Computed values

formula  space group  case  functional  remark  result  expt.
MgAu$_{3}$Zn$_{2}$  Cmmm, No. 65  -  r2SCAN  -  Re ε$_{r}$ at 633 nm wavelength -16; dielectric loss factor ε″ at 633 nm wavelength 21  -
BiTeI  C2/m  -  rVV10  -  lowest Γ-point phonon frequency excluding acoustic modes (imaginary reported as negative) 32.26 1/cm  -
rubidium lanthanum sulfide RbLaS2  R-3m, No. 166  -  r2SCAN+rVV10  -  phonon contribution to the Helmholtz free energy (T = 50 K) 26 meV/atom; phonon contribution to the Helmholtz free energy (T = 100 K) 21 meV/atom; phonon contribution to the Helmholtz free energy (T = 200 K) -1 meV/atom; phonon contribution to the Helmholtz free energy (T = 298 K) -35 meV/atom; phonon contribution to the Helmholtz free energy (T = 600 K) -181 meV/atom; phonon contribution to the Helmholtz free energy (T = 1000 K) -435 meV/atom  -
Tl3CrSb2Te6  C2/m  -  r2SCAN+rVV10  -  mean energy of the filled antimony 5s states measured from the Fermi level -9.02 eV; 5p orbital population per Sb atom (occupied states) 2.7; 5s orbital population per Te atom (occupied states) 1.8; mean energy of the filled tellurium 5s states measured from the Fermi level -11.38 eV; 5p orbital population per Te atom (occupied states) 4.3; mean energy of the filled tellurium 5p states measured from the Fermi level -2.85 eV  -
SrZn$_{11}$Al  C2/m, No. 12  -  r2SCAN  -  average net Bader charge per Sr atom 1.28 e; average net Bader charge per Zn atom -0.19 e; average net Bader charge per Al atom 0.83 e  -
amorphous (In$_{2}$O$_{3}$)$_{0.22}$(ZnO)$_{0.439}$(GeO$_{2}$)$_{0.341}$  -  -  r2SCAN+rVV10  a learned potential made the glass  harmonic phonon specific heat at 500 K 0.507 J/(g K); harmonic phonon specific heat at 600 K 0.523 J/(g K)  -
Mn$_{4}$AuGaN$_{2}$  P$\bar{6}$m2, No. 187  -  r2SCAN  -  DOS at the Fermi level 0.43 per eV per atom  -
Li$_{3}$Y$_{2}$BiSe$_{6}$  C2/m, No. 12  -  r2SCAN with spin–orbit coupling  -  spin splitting of the valence band 0.00 meV; valence-band linear Rashba/Dresselhaus spin-splitting coefficient 0.00 eV Å; SOC-induced conduction-band spin splitting 0.00 meV; spin-splitting coefficient α for conduction electrons 0.00 eV Å  -
MgCd$_{5}$S$_{4}$Te$_{2}$  P3m1, No. 156  neutral missing S atom (VS) (site 4 of 4), 36-atom supercell, referenced to the pure elements  PBEsol  -  defect formation energy 2.78 eV  -
SrRu$_{2}$O$_{6}$  P$\bar{3}$1m, No. 162  O-site Si (SiO), 5.56% Si substitution  LDA  doubtful: a missing or small moment may come from starting with too little spin, or none  net spin magnetic moment per cell 0.002 Bohr magnetons; largest local spin magnetic moment μ$_{spin}$ 0.007 Bohr magnetons  -
Na$_{5}$MnO$_{4}$  Pmn2$_{1}$, No. 31  -  r2SCAN+U and HSE06  -  static dielectric constant 8.7  -
Li$_{11}$Co$_{2}$O$_{8}$  Pmm2, No. 25  -  r2SCAN+U  -  energy above hull (E$_{hull}$) 35 meV/atom; crystal density 2.76 g/cm³  -
NiAs-type baria(11$\bar{2}$4) slab  P6$_{3}$/mmc, No. 194  -  r2SCAN  -  valence band maximum below the vacuum level 3.14 eV  BaO (Fm-3m): surface ionisation energy 5 eV (photoemission threshold)
CdSe (11$\bar{2}$0) (P6$_{3}$mc) covered by NbO$_{2}$ (101) (I4$_{1}$/a)  -  -  r2SCAN+rVV10  -  separation work 0.727 J m-2; d$_{min}$ (film–substrate) 2.26 angstrom; interface dipole -0.469 eV  -
Sc$_{4}$SeS$_{5}$  C2/m, No. 12  missing S atom (VS), Wyck. 4i, x/a = 0.34, y/b = 0, z/c = 0.67  DD-RSH-CAM  further charges may be stable  (2+/1+) double donor level above the valence band 1.21 eV; (2+/1+) double donor level below the conduction band 0.07 eV; (1+/0) donor level above the valence band 1.26 eV; (1+/0) donor level below the conduction band 0.02 eV  -
SrCaMg4Ga2Sn2  Amm2  -  PBEsol  -  enthalpy of formation -0.41 eV/atom  -
La2AgAu  Pmn21  -  r2SCAN  -  Fermi-level density of states g(E$_{F}$) in the presence of SOC 0.62 per eV per atom  -
CdZn$_{2}$S$_{3}$  Cc, No. 9  Zn-site Li (LiZn), at (0.0, 0.25, 0.5) on Wyckoff site 4a, growth optimized to form this defect  r2SCAN with HSE06 band edges  further charges may be stable  energy of defect formation with the Fermi level at the gap centre 0.09 eV  -
C7H5CdN3S2  P21/c  -  r2SCAN+rVV10  -  electron effective mass m* along a direction tilted 18° from the reciprocal axis a* 16 mₑ; m$_{e}$* (18° from [001]) 39 mₑ; electron effective mass along [010] 43 mₑ  -
Ba$_{2}$In$_{2}$Ge  C2/m, No. 12  -  r2SCAN  -  shear modulus 19.6 GPa; modulus of elasticity 48.7 GPa; transverse contraction ratio 0.24; crystal density 5.42 g/cm³; bulk modulus (K) 31.1 GPa; elastic anisotropy (universal index) 0.61  -
baddeleyite-type titanium(IV) oxide  -  Ti-site Al (AlTi)  r2SCAN with HSE06 band edges  -  zero-phonon line (ZPL) for electron capture at q = 0 3.30 eV; reorganization energy for electron capture by the q = 0 defect 0.70 eV; average phonon energy for electron capture in charge state 0 67 meV; S (Huang–Rhys, lower bound) for e⁻ capture at q = 0 10.5; classical electron capture barrier for charge state 0 2.45 eV; emission peak energy for radiative electron capture in charge state 0 2.61 eV  -
La$_{2}$Pd$_{3}$CuGa$_{4}$  P$\bar{4}$m2, No. 115  -  r2SCAN  -  DOS at the Fermi level 0.63 per eV per atom  -
CO2-III  Cmce  -  rVV10  -  effective mass of electrons 0.71 mₑ  -
Ge1 S1 Se3 Zr1  Cmc21, No. 36  -  r2SCAN with spin–orbit coupling  The undoped crystal's own electrons and holes change the coefficient by 10 μV/K or more up to 10¹⁸ per cm³ at 900 K, and the second set's often at heavier doping and lower temperature too. Those values hang on the gap, and on giving electrons and holes the same relaxation time. r2SCAN usually makes a gap too narrow. HSE06 gives these bands a gap of 1.24 eV  a-axis Seebeck coefficient α$_{a}$ (undoped, T = 600 K) -498 μV/K; a-axis Seebeck coefficient α$_{a}$ (undoped, T = 900 K) -350 μV/K; intrinsic Seebeck coefficient along the b axis at 600 K 196 μV/K; intrinsic Seebeck coefficient along the b axis at 900 K 204 μV/K; thermopower S (undoped, c direction, 600 K) 649 μV/K; thermopower S (undoped, c direction, 900 K) 493 μV/K  -
Ti$_{2}$Au$_{2}$C  R$\bar{3}$m, No. 166  -  PET-OMAD-S (machine-learned potential)  without LO-TO splitting  highest optical phonon frequency at Γ 661 1/cm  -
L21 MgNi$_{2}$Sb  -  -  r2SCAN  -  phonon energy at 50% accumulation of the 77 K electrical resistivity 8.2 meV  -
KSrTaS$_{4}$  P2$_{1}$/m, No. 11  -  r2SCAN+rVV10 shifted to the HSE06 gap  -  RI at 589 nm (close to the ab-plane normal) 2.22; refractive index along the b axis at 589 nm 2.27; principal refractive index at 589 nm (5° from a) 2.30  -
MnPdPt$_{2}$  P4/mmm, No. 123  -  r2SCAN  -  Fermi-level density of states g(E$_{F}$) in the presence of SOC 0.80 per eV per atom  -
K$_{2}$SnCl$_{6}$ (110) (Fm$\bar{3}$m) covered by NdPt$_{2}$ (110) (Fd$\bar{3}$m)  -  -  r2SCAN+rVV10  this method failed a lab check: work of separation  separation work 1.69 J m-2  -
cubic dimagnesium germanide  -  temperature: 300  r2SCAN  -  largest eigenvalue of κ$_{lat}$ (r2SCAN, phonon BTE, T = 300 K) 10.22 W/m-K; direction-averaged phonon thermal conductivity of the isotopically pure crystal at room temperature from the Boltzmann transport equation with r2SCAN 10.95 W/m-K; four-phonon contribution to the total scattering rate of heat-carrying phonons at room temperature (r2SCAN) 8 %; phonon mean free path at which the normalized cumulative κ$_{L}$ reaches 0.5 (BTE with r2SCAN, T = 300 K) 14.6 nm; κ$_{L}$ along a at room temperature (BTE, r2SCAN) 10.22 W/m-K; b-axis lattice thermal conductivity at room temperature from the Boltzmann transport equation with r2SCAN 10.22 W/m-K  thermal conductivity 6.6 W/(m K) (300 K)
CuBeGaSe3  Cm  Si on Ga's site  HSE06  further charges may be stable  (1+/1-) transition level above the valence band 1.37 eV; (1+/1-) transition level below the conduction band 0.43 eV  -
BaCaSbF7  P21/c  -  r2SCAN  -  magnitude of e²qQ/h at the Ca site 2.26 MHz; highest-frequency Ca NQR line 0.455 MHz; zz component of the Sb electric-field-gradient tensor in its principal axis system -26.4 ×10²¹ V/m²; η$_{Q}$(Sb) 0.25; magnitude of e²qQ/h at the Sb site 347 MHz; highest-frequency Sb NQR line 103 MHz  -